* hexagonal KSnP (P6_3mc, #186): rev-vdW-DF2 stiffness matrix element C13 15.04 GPa, stiffness matrix element C33 42.67 GPa, stiffness matrix element C44 16.94 GPa, ν (Hill average) 0.228, polycrystalline longitudinal sound velocity 3.940 km s⁻¹, shear sound speed (polycrystalline) 2.340 km s⁻¹
* 3R-WS2 (R3m), sheet, 2 layers: PBE (remark: doubtful) surface ionization potential (IP) 5.1 eV; vs expt.: WS2 (R3m): surface ionisation energy 5.74 eV (film, 1 layer)
* tetragonal RbZn4As3 (P4/mmm, #123): r²SCAN+rVV10 density ρ 5.42 g/cc, decomposition energy ΔEd (compound minus competing phases) -18 meV/atom, cohesive energy per atom 2.48 eV per atom
* lithium niobate-type magnesium titanium trioxide: r2SCAN dh 6.7 pC/N, minimum principal piezoelectric strain coefficient for a field along the polar axis -0.4 pC/N, maximum shear piezoelectric coefficient 37.4 pC/N, max. thickness-shear k² 27.2 %
* 2H-silver gallate: r²SCAN0 calculated minimum direct energy gap 4.622 eV; vs expt.: AgGaO2 (β, Pna21): band gap 2.1 eV
* cubic Cs2AgRhCl6 (Fm-3m, #225): r²SCAN+rVV10 density ρ 4.45 g/cc, decomposition energy ΔEd (compound minus competing phases) -14 meV/atom, cohesive energy per atom 3.36 eV per atom
* alpha-calcium metal, -4.5% biaxial strain in the (001) plane, other dimensions held: PBEsol nearest-neighbor distance averaged over all atoms 3.684 angstrom, shortest Ca–X distance (X in the first shell) 3.684 angstrom, longest Ca–X distance (X = first-shell neighbor) 3.771 angstrom
* orthorhombic V2Si2O9 (Pmn2_1, #31): r2SCAN average volume per atom 18 Å³/atom